Computed values

Task: estimate the r²SCAN result for the V3AsTe3 (11-20) surface (P63/m) (top layer Te, then Te, VTe and V).
Answer: outer atoms move out from slab middle (Te) -0.22 Å

Task: estimate the LDA result for AgAu2 (Pnma).
Answer: density of states within about 0.4 eV of the Fermi level 0.269 states/eV per atom

Q: What does r2SCAN + spin-orbit coupling give for ThSiSe (I4/mmm) (remark: The undoped crystal's own electrons and holes change the coefficient by 10 μV/K or more up to 10²⁰ per cm³ at 300 K, up to 10²¹ at 600 K and up to 10²¹ at 900 K, and the second set's often at heavier doping and lower temperature too. Those values hang on the overlap, and on giving electrons and holes the same relaxation time. r2SCAN can close a real gap. HSE06 gives these bands no gap)?
A: The undoped conductivity over relaxation time (a, 300 K) is 220 ×10¹⁸ per Ω m s, the undoped conductivity over relaxation time (a, 600 K) is 250 ×10¹⁸ per Ω m s and the undoped conductivity over relaxation time (a, 900 K) is 300 ×10¹⁸ per Ω m s.

Q: What does r2SCAN+U give for Cs3Ag2PuBr9 (P-3m1)?
A: The formation energy is -1.52 eV/atom.

Q: What does r2SCAN with HSE06 band edges give for BP(110) with a ZrB2 overlayer (remark: this method failed a lab check: a barrier's change between two contacts on one III–V crystal; this method failed a lab check: a barrier's change between two nitrides or other such compounds on Si or Ge)?
A: The electron barrier is 1.28 eV and the hole barrier is 0.667 eV.

Q: What does r²SCAN give for SrZnTeO5 (C2/c) (remark: elastically unstable)?
A: The density is 5.52 g/cm³.

Task: estimate the HSE06 result for CdK2SeS (P21/m).
Answer: calculated least direct gap 2.46 eV and calculated band gap with spin-orbit coupling 2.46 eV

Task: estimate the r²SCAN result for RhCr4V5 (P4/mmm).
Answer: wavelength (dip in reflectance) 720 nm and reflectance (dip in reflectance) 54 %

Task: estimate the r2SCAN+U result for WTa3Ba2O12 (R-3m).
Answer: elastic constant (C11) 229 GPa, elastic constant (C12) 51.4 GPa, elastic constant (C13) 44.8 GPa, elastic constant (C33) 183 GPa, elastic constant (C44) 69.9 GPa and elastic constant (C14) 5.6 GPa

Q: What does r2SCAN+rVV10 and r2SCAN give for boron monosulfide (BS) (P-3m1)?
A: The strongest infrared line is 652 cm-1, the strongest infrared line's intensity is 338 km/mol, the total infrared intensity is 342 km/mol and the highest polar longitudinal frequency is 707 cm-1.

Task: estimate the r2SCAN+rVV10 result for I-4 Zr3Te(101) on Pnma PtSi(101).
Answer: work of separation 2.91 J/m², shortest distance across 2.59 Å and contact potential -1.61 eV

Q: What does r2SCAN + spin-orbit coupling give for electron transport in NbBaO2N (P4mm)?
A: The Seebeck coefficient at 600 K (doping 1e+18 per cm³) is -600 μV/K, the Seebeck coefficient at 600 K (doping 1e+19 per cm³) is -403 μV/K, the Seebeck coefficient at 600 K (doping 1e+20 per cm³) is -212 μV/K and the Seebeck coefficient at 600 K (doping 1e+21 per cm³) is -52 μV/K.

Task: estimate the r²SCAN result for SnCdEu (P63mc).
Answer: electrons per atom (filled shells, Sn 5s) 1.4, band centre from the Fermi level (filled shells, Sn 5s) -7.57 eV, electrons per atom (filled shells, Sn 5p) 3.4 and band centre from the Fermi level (filled shells, Sn 5p) -2.26 eV

As measured, GaSe (phase not stated) has a hole mass of 0.8 m_e (in the basal plane).
Task: estimate the r2SCAN+rVV10 result for gallium selenide (GaSe) (C2/m).
Answer: hole mass (at 5° from a) 0.35 m_e, hole mass (along b) 1.6 m_e and hole mass (at 5° from the normal to the ab plane) 4.8 m_e

Task: estimate the r²SCAN result for Pt7Y (Fm-3m).
Answer: electrons per atom (filled shells, Y 4d) 2.2, band centre from the Fermi level (filled shells, Y 4d) -4.09 eV, electrons per atom (filled shells, Pt 5d) 9.0 and band centre from the Fermi level (filled shells, Pt 5d) -3.24 eV

Measurements on Cr4Ba3Na2F20 (P21/c) find a volume of 14.05 Å³/atom (diffraction).
Q: What does r2SCAN+U give for Cr4Ba3Na2F20 (P21/c)?
A: The volume is 14.0 Å³/atom.